Computed values

Formula, Space group, System, Functional, Result, observed
cadmium diarsenide, I4122, -, DFT (PBEsol), lowest optical phonon at the zone centre (negative if imaginary) 49.83 cm⁻¹; mean lattice thermal conductivity at 300 K 3.147 W/(m K); lattice thermal conductivity across the c axis at 300 K 2.345 W/(m K); lattice thermal conductivity along the c axis at 300 K 4.752 W/(m K); mean lattice thermal conductivity at 300 K with a single isotope of each element 3.166 W/(m K), -
CsCoO2, I-42d, transition: Néel, "r2SCAN+U fit to orders, Monte Carlo", Néel temperature by the fit to orders 709 K, CsCoO2 (Cmce): Néel temperature = 423.7 K (by muon-spin relaxation)
AcRuGa2, P21/m, -, r2SCAN meta-GGA, energy of formation -0.5 eV/atom, -
zinc antimonate, P-31m, -, HSE06 hybrid DFT, volume 12 Å³/atom, ZnSb2O6 (P42/mnm): volume = 11.19 Å³/atom (diffraction)
SiS2, P3221, -, DFT (PBEsol), bulk modulus 35 GPa, -
LiAuI4, P21/c, -, HSE06 hybrid DFT, calculated band gap 1.2 eV, -
TlInCl2, Pmmn, -, a fit to the RPA's screening (on r2SCAN's bands), inverse range of the screening 1.17 Å⁻¹, -
2H epsilon-gallium monoselenide, -, -, r2SCAN meta-GGA, density 4.80 g/cm³; energy above competing phases -95 meV/atom; cohesive energy 3.38 eV/atom, GaSe (phase not stated): density = 5.03 g/cm³ (298 K)
ordered ZnS0.5Te0.5, P-4m2, ε_biax = -1.5% in the (001) plane, MACE-MPA-0 (machine-learned potential), volume 24 Å³/atom, -
LiI·H2O, Pmm2, -, vdW-DF3-opt2, density 3.24 g/cm³; energy above competing phases 34 meV/atom, LiI(H2O) (phase not stated): density = 3.13 g/cm³
Ca2H(BH4)3, P1, -, r2SCAN meta-GGA, net moment 0.0 μB/atom, -
CsCl-type caesium auride, Pm-3m, -, r2SCAN meta-GGA, energy of formation -0.4 eV/atom, -
K2Na(BF4)3, P212121, -, "HSE06, on the structure from r2SCAN+rVV10, of the electrons alone, at long wavelengths", refractive index in HSE06 1.286; birefringence in HSE06 0.001, -
Tl2MgF4, I4/mmm, -, r2SCAN meta-GGA, electronic permittivity by r2SCAN 3.39, -
2H-LiTaS2, -, -, "r2SCAN, averaged at 300 K", mean hole mass 0.57 mₑ, -
AsTeI, Pmn21, -, r2SCAN+rVV10, energy of formation -0.1 eV/atom, -
Co2Ni5Si, I4/mmm, "double counting: fixed, kelvin: 600", "PBEsol+DMFT at 600 K with a fixed double counting, paramagnetic", "paramagnet's gap by DMFT 0.0 eV; mass enhancement by DMFT 2.3; electronic heat capacity coefficient γ by DMFT, per formula unit 104.8 mJ/(mol K²); paramagnet's largest lasting local moment along one axis by DMFT 1.1 μB; largest instantaneous local moment along one axis by DMFT 1.69 μB", -
lithium metaantimonate, R3c, -, r2SCAN meta-GGA, volume 10 Å³/atom, LiSbO3 (Pnna): volume = 10.78 Å³/atom (diffraction)
tetragonal rutile tin(IV) oxide, -, -, r2SCAN+rVV10, density 6.95 g/cm³; cohesive energy 5.01 eV/atom, "density = 6.95 g/cm³ (cassiterite, single crystal), cohesive energy = 4.76 eV per atom (heats of formation)"
face-centered cubic titanium, -, ε_biax = -0.8% in the (111) plane, r2SCAN meta-GGA, "resistivity times mean free path, ρλ (in the basal plane) 5.884 10⁻¹⁶ Ω m²; resistivity times mean free path, ρλ (along c) 5.731 10⁻¹⁶ Ω m²; energy relative to the unstrained cell 1.603 meV/atom; mean in-plane stress, positive in tension -1.857 GPa", -
Mg2VMoO6, R3, -, r2SCAN meta-GGA, largest atomic moment 1.40 μB; magnetisation 0.34 T; size of the spin polarisation at Fermi level 100 %; lead of parallel spins over the best other order 18 meV per magnetic atom, -
CsBr2F, P4/mmm, "+3% biaxial strain in (001), no Poisson relaxation", PET-OMAD-S (machine-learned potential), "energy relative to the unstrained cell 5.271 meV/atom; mean in-plane stress, positive in tension 0.795 GPa", -
yttrium oxide bromide, R-3m, "scheme: MBD-FI, parts: layers", HSE06+MBD-FI (on r2SCAN+rVV10's structures), exfoliation energy in HSE06+MBD-FI 13.6 meV/Å², -
LiMnRuBr6, P2/m, "double counting: following, kelvin: 600", "PBEsol+DMFT at 600 K, paramagnetic", paramagnet's largest lasting local moment along one axis by DMFT 4.8 μB; largest instantaneous local moment along one axis by DMFT 4.85 μB, -